First-principles data

Ga2PbTe (space group I-42d, no. 122) by HSE06+D3 -> volume 30 Å³/atom
Y10AuP5S4 (space group P4/mmm) by DFT-r2SCAN -> volume 22 Å³/atom
NaC (space group I41/acd) by DFT-PBEsol -> volume 18 Å³/atom; vs experiment: volume 18.29 Å³/atom (diffraction)
Al3O4 (space group C2/m, no. 12) by DFT-r2SCAN -> volume 12 Å³/atom
Cu5TeS4 (space group R3m, no. 160) by r2SCAN+rVV10 -> volume 18 Å³/atom
AuBiW2O8 (space group P-1) by vdW-DF-C09 -> volume 14 Å³/atom
Mn2Pd3Al (space group P4mm, no. 99) by DFT-PBEsol -> volume 14 Å³/atom
Mn2Ni9Sn (space group P4/mmm) by DFT-r2SCAN -> volume 12 Å³/atom
MgSc2N (space group P63/mmc), -3% biaxial strain in the (0001) plane by DFT-PBEsol -> volume 17 Å³/atom
K4MgMo3O12 (space group P-1, no. 2) by DFT-r2SCAN -> volume 17 Å³/atom
KAuC2 (space group P4/mmm) by optPBE-vdW -> volume 24 Å³/atom
FeSi (space group P2_1/c, no. 14), ε_[100] = +1.6%, uniaxial by vdW-DF2 (remark: doubtful: the cell may not be fully relaxed) -> volume 12 Å³/atom
Cu2Ga2Te3S (space group C2) by r2SCAN+rVV10 -> volume 25 Å³/atom
TbNiGa (space group Pnma, no. 62) by DFT-r2SCAN -> volume 18 Å³/atom
MgPd5Ga2 (space group I4/mmm, no. 139) by PET-MAD-S 1.6 (machine-learned potential) -> volume 15 Å³/atom
HfTa2Ga (space group Cmcm, no. 63) by DFT-r2SCAN -> volume 19 Å³/atom
Hf4N (space group Pm-3m, no. 221), ε_[001] = -1.5%, uniaxial by DFT-PBEsol -> volume 18 Å³/atom
BaPd2In (space group Pmmn) by DFT-r2SCAN -> volume 26 Å³/atom
SnSe2 (space group P6_3/mmc, no. 194) by DFT (LDA) -> volume 24 Å³/atom; vs experiment: SnSe2 (P-3m1): volume 25.74 Å³/atom (diffraction)
Bi2Co2O5 (space group Pca2_1, no. 29) by r2SCAN+U+rVV10 -> volume 15 Å³/atom
PdZnAs (space group F-43m) by mBEEF -> volume 17 Å³/atom
HfZrMoPt (space group P4mm, no. 99) by DFT-r2SCAN -> volume 18 Å³/atom
Heusler TiNi2Ga (space group Fm-3m) by DFT-r2SCAN -> volume 12 Å³/atom; vs experiment: volume 12.71 Å³/atom (diffraction)
AgGa9Al2 (space group C2/m, no. 12) by DFT-r2SCAN -> volume 18 Å³/atom
InAlB2P4 (space group P3m1), -1.5% biaxial strain in the (0001) plane by PET-MAD-S 1.6 (machine-learned potential) -> volume 17 Å³/atom
BaCaAl (space group I4mm) by DFT-r2SCAN -> volume 38 Å³/atom
In6GaSb7 (space group R3) by DFT-PBEsol -> volume 34 Å³/atom
AgGaSiO5 (space group P1, no. 1) by DFT-r2SCAN -> volume 16 Å³/atom
TiVIr6 (space group P-6m2, no. 187), at 5 GPa by SevenNet-0 (machine-learned potential) -> volume 14 Å³/atom
RuRhGa2 (space group Fm-3m, no. 225) by DFT-r2SCAN -> volume 13 Å³/atom
Zr3Sn (space group P63/mmc) by DFT-HSE06 -> volume 22 Å³/atom; vs experiment: Zr3Sn (Pm-3n): volume 22.31 Å³/atom (diffraction)
Mg2La2Sb2N (space group I4/mmm) by MACE-MPA-0 (machine-learned potential) -> volume 25 Å³/atom